Simulation summary

At the DFT (r2SCAN) level, B₈LiO₄Sc₇ (P3̄m1) shows a ΔHf of -1.7 eV per atom.
According to DFT (r2SCAN), Ag5F7 (P-1) has an average volume of silver atoms by Bader partitioning of 16.8 Å³ and an average volume of fluorine atoms by Bader partitioning of 12.7 Å³.
According to HSE06 + SOC, electrons in Mg₂NbO₆Sc (R3) has a thermoelectric power (TEP) at 300 K with doping of 1e+18 per cubic centimetre of -763 μV K⁻¹, a thermoelectric power (TEP) at 300 K with doping of 1e+19 per cubic centimetre of -565 μV K⁻¹, a thermoelectric power (TEP) at 300 K with doping of 1e+20 per cubic centimetre of -369 μV K⁻¹ and a thermoelectric power (TEP) at 300 K with doping of 1e+21 per cubic centimetre of -185 μV K⁻¹.
According to r2SCAN+rVV10, substitutional iron on the zinc site in wurtzstannite copper zinc silicon selenide (1/4 substitution) (remark: doubtful: it includes the strain energy of another functional's geometry) has a substitution energy of 1.0 eV.
At the DFT (r2SCAN) level, Rh₄Sc₃Zr (R3̄m) shows a bulk modulus of 154 GPa.
According to DFT-PBEsol, AlHf₈ (I4/mmm) has a D(E) averaged from about 0.2 eV below to about 0.2 eV above EF of 0.946 states/eV per atom.
According to DFT-PBEsol, GaHfRhRu (F4̄3m) ((001) biaxial strain, ε = +1.5%) has a lowest zone-centre optic mode frequency (negative when imaginary) of 163.5 cm-1.
At the DFT (r2SCAN) level, GaLaOSe₂ (Pca2₁) (remark: signs depend on the cell's orientation) shows a Pockels tensor component r33 of 1.57 pm/V, a Pockels tensor component r42 of -0.68 pm/V, a Pockels tensor component r51 of -0.63 pm/V, a Pockels tensor component r13 of -0.56 pm/V and a Pockels tensor component r23 of -0.41 pm/V.
At the PET-MAD-S 1.6+D3(BJ) (machine-learned potential) level, ordered Cd₀.₇₅Hg₀.₂₅S₀.₂₅Te₀.₇₅ (P3m1) shows an elastic stiffness constant C44 of 7.39 GPa, a Poisson's ratio (Voigt–Reuss–Hill average) of 0.395, a longitudinal sound velocity vl (polycrystalline) of 3.052 km s⁻¹, a transverse sound velocity vt of the polycrystalline aggregate of 1.272 km s⁻¹ and a θD from the mean sound velocity of 134.8 K.
At the DFT (r2SCAN) level, SrAu2ZnIn (I-4m2) shows a mean atomic volume of 23 Å³/atom.
At the DFT (r2SCAN) level, B₆Hf₄Mg (P6̄m2) shows a D_calc of 9.92 g/cm³, a cohesion energy of 6.70 eV per atom and a density of states at the Fermi level of 0.218 per eV per atom.
According to r2SCAN+rVV10, C₁₉H₂₁NO₃ (P1) has a ΔHf of -0.2 eV per atom.
According to DFT-PBEsol, GaO₁₂V₃Y₄ (P1̄) (keeping the Y₄Al₃GaO₁₂ lattice) has a magnetic moment per atom of 0.3 μB/atom.
At the DFT (r2SCAN) level, Ga₂RuY₂ (C2/m) shows a n(Y 4d) per atom summed over filled states of 1.9, an Y 4d-band center vs. EF (occupied states) of -1.93 eV, a n(Ru 4d) per atom summed over filled states of 7.5, a Ru 4d-band center vs. EF (occupied states) of -1.93 eV, a n(Ga 4s) per atom summed over filled states of 1.1 and a Ga 4s-band center vs. EF (occupied states) of -6.57 eV.
According to DFT (r2SCAN), F₆LiPu (R3̄) has a ΔE_hull of 0.0 meV per atom, a cohesion energy of 4.64 eV per atom, a D_calc of 5.50 g/cm³ and an energy of formation including the spin-orbit interaction of -3.427 eV per atom.
At the DFT (r2SCAN) level, MgN₂Ti (Pnma) shows a magnetic moment per atom of 0.0 μB/atom.
According to DFT (r2SCAN), AgSbSn (F4̄3m) (remark: doubtful: differences from other cells or methods may come from unequal k-meshes, smearings or other settings) has a lowest zone-centre optic mode frequency (negative when imaginary) of 21.34 cm-1.
At the r2SCAN+rVV10 level, Br₈Ca₃Na₂ (C2/m) (T/K = 300) shows a κ-weighted median phonon group velocity for transport along the most conductive direction of 1.1 km s⁻¹ and a median lifetime of the phonons responsible for heat conduction along the easiest heat-flow direction of 5.9 ps.
At the PBEsol+D3(BJ) level, AuH₃K (I4/mmm) shows a computed largest eigenvalue gap in the neighborhood of the Fermi level of 1.644 eV and a computed HOMO-LUMO gap of 1.644 eV.
At the DFT (LDA) level, ordered Hf₀.₅Zr₀.₅TiVRu (P4̄m2) shows a magnetic moment per atom of 0.0 μB/atom.
At the B3LYP level, AgCuInS₄Tl (I4̄) (keeping the AgCuTlInSe₄ lattice) shows a computed smallest direct gap of 0.489 eV.
According to DFT (r2SCAN), CaPPt₃ (P4/nmm) has a free-carrier plasma frequency of 3.7 eV, a r.m.s. band velocity at the Fermi level of 0.47 ×10⁶ m/s, an ω_log of 8.7 meV, a ħω̄_2 of 12 meV, a λ⟨ω²⟩ of 180 meV² and an energy below which phonons contribute 50% of the EPC constant λ of 7.5 meV.
According to mBEEF, As₃GaIn₅Sb₃ (Pmm2) (+1.5% (100) biaxial strain, out-of-plane dimension fixed) has a power reflection coefficient at 589 nm of 40.01 %, a refractive index at a wavelength of 589 nm of 3.832, a refractive index at a wavelength of 193 nm of 0.905 and an absorption index k at 193 nm of 2.126.
At the DFT (r2SCAN) level, 4H-Cu (P63/mmc) shows an a-axis plasma energy of 8.9 eV and a Drude plasma energy ħω_p in the c direction of 8.9 eV. In experiments on Cu (Fm-3m), the plasma energy is 9.3 eV (optical constants) and the plasma energy is 8.76 eV (Drude fit to optical data).
At the r2SCAN+U level, trinickel diborate (Ni₃(BO₃)₂) (P6/m) (spin-unpolarized) shows a mean atomic volume of 16 Å³/atom. In experiments on Ni3(BO3)2 (Pnnm), the volume is 9.07 Å³/atom (diffraction).
At the HSE06 + SOC level, electrons in Ba2LaTaO6 (R-3) shows a thermoelectric power (TEP) at 300 K with doping of 1e+18 per cubic centimetre of -565 μV K⁻¹, a thermoelectric power (TEP) at 300 K with doping of 1e+19 per cubic centimetre of -375 μV K⁻¹, a thermoelectric power (TEP) at 300 K with doping of 1e+20 per cubic centimetre of -231 μV K⁻¹ and a thermoelectric power (TEP) at 300 K with doping of 1e+21 per cubic centimetre of -90 μV K⁻¹.
At the DFT (r2SCAN) level, CaCu₃Y₂ (P4/mmm) shows a Ca-3d N(EF) per eV per Ca atom of 0.46, an Y-4d N(EF) per eV per Y atom of 0.87 and a Cu-3d N(EF) per eV per Cu atom of 0.096.
At the DFT (r2SCAN) level, CsBeF3 (Pnma) shows a magnitude of the Be quadrupole coupling constant of 0.460 MHz and a highest ν_NQR(Be) of 0.246 MHz.
At the DFT (r2SCAN) level, Ca3RhZn8 (R3m) shows a real part ε1 of the complex permittivity for 633 nm light of -6.8 and an imaginary dielectric function ε2(633 nm) of 19.
According to DFT (r2SCAN), Sr2NiAgN (P4/mmm) has a principal component of the electric field gradient at the strontium site of -12.7 ×10²¹ V/m², a η of the EFG at Sr of 0.31, a magnitude of the Sr quadrupole coupling constant of 93.8 MHz, a highest ν_NQR(Sr) of 15.5 MHz, a principal component of the electric field gradient at the nickel site of -1.76 ×10²¹ V/m² and a η of the EFG at Ni of 0.00.
According to GW (G0W0 from r2SCAN), LiNbO3-type MgTiO3 (R3c) has a computed smallest valence-to-conduction band separation at the same k-point of 5.85 eV, a quasi-particle pole strength at the valence band top of 0.75 and a QP renormalization factor Z_CBM of 0.74. Measurements on MgTiO3 (R-3) find a band gap of 3.7 eV (298 K).
At the r2SCAN+rVV10 level, ClGdI₈O₂₃Sn (P1) shows a ΔHf of -0.7 eV per atom.